{"formula": "Ag", "xc": "LDA", "N(E) within ~0.2 eV of EF [states/eV per atom]": 0.263, "average band velocity magnitude at EF [10⁵ m/s]": 14.19, "polarization-averaged intraband plasma energy [eV]": 9.213, "orientation-averaged ρλ product [10⁻¹⁶ Ω m²]": 8.329, "expt.": "plasma energy = 9.2 eV (optical constants)"}
{"formula": "HfMoTi2N4", "sg": "P4mm", "xc": "PBEsol", "N(E) within ~0.2 eV of EF [states/eV per atom]": 0.476, "GH [GPa]": 142.8, "Hill-averaged Young's modulus [GPa]": 369.6, "elastic modulus C11 [GPa]": 507.1, "elastic modulus C12 [GPa]": 270.3, "elastic modulus C13 [GPa]": 128.4}
{"formula": "Zr3MoAl2N2", "sg": "P3m1", "xc": "WC", "N(E) within ~0.2 eV of EF [states/eV per atom]": 0.381}
{"formula": "LaB6", "sg": "Pm-3m", "case": "under 2.5 GPa", "xc": "PW91", "N(E) within ~0.2 eV of EF [states/eV per atom]": 0.129}
{"formula": "CoNiGe2", "sg": "P4/mmm", "xc": "PBEsol", "N(E) within ~0.2 eV of EF [states/eV per atom]": 0.708, "average band velocity magnitude at EF [10⁵ m/s]": 3.768, "spin polarization around the Fermi energy [%]": -34.82, "largest atomic spin magnetic moment [μB]": 0.453, "polarization-averaged intraband plasma energy [eV]": 5.701, "in-plane Drude plasma frequency [eV]": 5.686}
{"formula": "Nb", "xc": "PBE", "N(E) within ~0.2 eV of EF [states/eV per atom]": 1.476, "average band velocity magnitude at EF [10⁵ m/s]": 5.740, "polarization-averaged intraband plasma energy [eV]": 9.405, "orientation-averaged ρλ product [10⁻¹⁶ Ω m²]": 3.843, "expt.": "plasma energy = 7.91 eV (from infrared Drude fit, optical), product of resistivity and mean free path = 3.7 10⁻¹⁶ Ω m² (the empirical constant of Goodman and Kuhn)"}
{"formula": "CoAl3", "sg": "P4/mmm", "xc": "LDA", "N(E) within ~0.2 eV of EF [states/eV per atom]": 0.428, "average band velocity magnitude at EF [10⁵ m/s]": 5.860, "GH [GPa]": 27.08, "Hill-averaged Young's modulus [GPa]": 75.28, "elastic modulus C11 [GPa]": 233.0, "elastic modulus C12 [GPa]": 73.69}
{"formula": "RhAl3", "sg": "P-6m2", "xc": "vdW-DF2", "N(E) within ~0.2 eV of EF [states/eV per atom]": 0.541, "elastic modulus C11 [GPa]": 101.5, "elastic modulus C12 [GPa]": 58.11, "elastic modulus C13 [GPa]": 47.10, "elastic modulus C33 [GPa]": 185.0, "elastic modulus C44 [GPa]": -2.23}
{"formula": "WSiC2", "sg": "P3m1", "xc": "PBE", "N(E) within ~0.2 eV of EF [states/eV per atom]": 0.350}
{"formula": "Hf2TiN3", "sg": "P-3m1", "case": "on the lattice of Hf2TiC3", "xc": "PBEsol", "N(E) within ~0.2 eV of EF [states/eV per atom]": 0.367, "polarization-averaged intraband plasma energy [eV]": 6.945, "in-plane Drude plasma frequency [eV]": 7.069, "ħω_p,c [eV]": 6.691, "orientation-averaged ρλ product [10⁻¹⁶ Ω m²]": 8.005, "basal-plane ρλ [10⁻¹⁶ Ω m²]": 7.437}
{"formula": "PtIn2", "sg": "Fm-3m", "xc": "PBEsol", "N(E) within ~0.2 eV of EF [states/eV per atom]": 0.376, "average band velocity magnitude at EF [10⁵ m/s]": 11.42, "polarization-averaged intraband plasma energy [eV]": 7.805, "orientation-averaged ρλ product [10⁻¹⁶ Ω m²]": 9.468}
{"formula": "cubic Laves phase ZrZn2", "xc": "PBE", "N(E) within ~0.2 eV of EF [states/eV per atom]": 1.253}